DFT results

K2BeF4 (dipotassium tetrafluoroberyllate) in Pnma, No. 62 by r2SCAN => compression modulus 36 GPa
CuZn3Se4 in P-43m, No. 215 by r2SCAN => compression modulus 66 GPa
LuInO3 in R3c by PBEsol => compression modulus 160 GPa
Pt3Sn2Bi in Cmcm, No. 63 by r2SCAN => compression modulus 133 GPa
Ru2Al9 in P21/c, No. 14 by r2SCAN => compression modulus 102 GPa
ordered Ba0.5Ca0.5Cu2O3 in P21/m, No. 11 by r2SCAN => compression modulus 58 GPa
Li2InBi in Fm-3m, No. 225 by r2SCAN+rVV10 => compression modulus 35 GPa
BaTi(BO3)2 (barium titanium borate) in R-3, No. 148 by r2SCAN+rVV10 => compression modulus 110 GPa
NbV5Sb2 in P-4m2, No. 115 by r2SCAN => compression modulus 183 GPa
C2H5CuO4P in P21/c by r2SCAN+rVV10 => compression modulus 23 GPa
SrAlSi5 in Pnma, No. 62 by r2SCAN => compression modulus 76 GPa
Ca2TiTcO6 in P21/c by r2SCAN => compression modulus 191 GPa
CuPtSe4 in P2/m, No. 10 by r2SCAN => compression modulus 37 GPa
Ag2GeS3 in Cmc21, No. 36 by r2SCAN+rVV10 => compression modulus 58 GPa
B1 baria by HSEsol => compression modulus 82 GPa; vs measured: bulk modulus 66.2 GPa (6-coordinated)
full-Heusler Ru2MnSb by r2SCAN => compression modulus 211 GPa
BaGeTe2 in C2/c by r2SCAN+rVV10 => compression modulus 26 GPa
HfZrTiNi4As4 in Pm, No. 6 by r2SCAN => compression modulus 148 GPa
ordered Ta0.5Nb0.5Pd2 in Pmmm, No. 47 by PET-OMAD-S (machine-learned potential) => compression modulus 209 GPa
CaTeF6 in Fm-3m, No. 225 by r2SCAN => compression modulus 57 GPa
KLi4NBr2 in R-3m by MACE-MPA-0 (machine-learned potential) => compression modulus 32 GPa
Co5Ni6Al in Immm, No. 71 by r2SCAN => compression modulus 207 GPa
Ti3Fe2Cu in P4/mmm by r2SCAN => compression modulus 126 GPa
Ba2SnTe2S2 in P21/m, No. 11 by r2SCAN+rVV10 => compression modulus 30 GPa
Rh3Pt5 in I-4m2, No. 119 by PET-OMAD-S (machine-learned potential) => compression modulus 268 GPa
BaPtCuGa5 in Imm2 by r2SCAN => compression modulus 70 GPa
Pd3AuZn4 in P4/mmm, No. 123 by r2SCAN => compression modulus 153 GPa
Sc2RuHg in P4/mmm, No. 123 by r2SCAN => compression modulus 108 GPa
Tl4SnTe3 in I4/mcm, No. 140 by r2SCAN+rVV10 => compression modulus 34 GPa
Ca2LaGaN in P4/mmm, No. 123 by PBEsol => compression modulus 60 GPa
Fe5Si3 in I4/mcm by PBEsol => compression modulus 206 GPa; vs measured: Fe5Si3 (P63/mcm): bulk modulus 172 GPa (Synchrotron XRD to 96 GPa)
Ti3Ru4Ga in Pmmm by r2SCAN => compression modulus 231 GPa